| Crystal | Space group | System | Method | Result | measured |
|---|---|---|---|---|---|
| Li3TaO4 | C2/m | - | DFT (r2SCAN) | elastic constant C11 163 GPa; elastic constant C12 13.8 GPa; elastic constant C13 53.8 GPa; elastic constant C22 352 GPa; elastic constant C23 54.4 GPa; elastic constant C33 220 GPa | - |
| F-43m CuI(110) on Pm-3m BaSnO3(110) | - | - | r²SCAN+rVV10 | work of interfacial separation 0.916 J m-2; minimum distance across the interface d_min 1.94 Å; interfacial dipole 0.201 eV | - |
| Cs2VI3F | Immm, No. 71 | +3% [010] uniaxial strain | DFT (r2SCAN) | lowest ω_opt(Γ) (< 0 if imaginary) -39.15 1/cm | - |
| In6P2As3Sb | P3m1, No. 156 | - | DFT (r2SCAN) | atomic volume 28.6 Å³/atom | - |
| Ta0.75V2.25B2 | P4/mbm, No. 127 | configurationally random alloy | DFT (r2SCAN) | ΔE_f -0.73 eV per atom | - |
| RhPd3B2 | C2/m, No. 12 | - | DFT (r2SCAN) | electric field gradient (EFG) V_zz at rhodium nuclei -10.4 ×10²¹ V/m²; Rh quadrupolar asymmetry parameter η_Q 0.16 | - |
| Ta5W4Mo | P4/mmm | - | DFT (r2SCAN) | product of resistivity and electron mean free path along the least favourable axis 8.83 ×10⁻¹⁶ Ω m² | - |
| Sc3NiZn | Cmcm, No. 63 | - | DFT (r2SCAN) | ω_p 2.62 eV; rms Fermi velocity ⟨v_F²⟩^(1/2) 2.65 ×10⁵ m/s; electrical resistivity times electron MFP 20.5 ×10⁻¹⁶ Ω m²; lowest plasma frequency ω_p 1.57 eV; highest plasma frequency ω_p in any direction 3.09 eV; figure of merit ρλ along the optimal transport axis 15.3 ×10⁻¹⁶ Ω m² | - |
| CuAu2PS4 | P1, No. 1 | - | DFT (r2SCAN) | hole mass 18° off [10−1] 0.34 m_e; hole mass m_h at 20° off the b-axis 0.44 m_e; hole mass 9° off [111] 2.0 m_e | - |
| Rb5AgI4 | I4/mmm, No. 139 | - | perturbation theory (r²SCAN) | ε_∞ used in AMSET 3.1 | - |
| Ti3RhC2 | P63/mmc, No. 194 | (20-21) face | DFT (r2SCAN) | surface energy 2.26 J m-2 | - |
| cubic cesium tin chloride | Pm-3m, No. 221 | - | hybrid DFT (HSE06) | calculated E_g^dir 1.14 eV; calculated band gap with SOC 0.78 eV; calculated minimum direct band gap with spin-orbit coupling 0.78 eV | band gap = 2.83 eV (cubic perovskite, powder, 300 K, UV-visible diffuse reflectance) |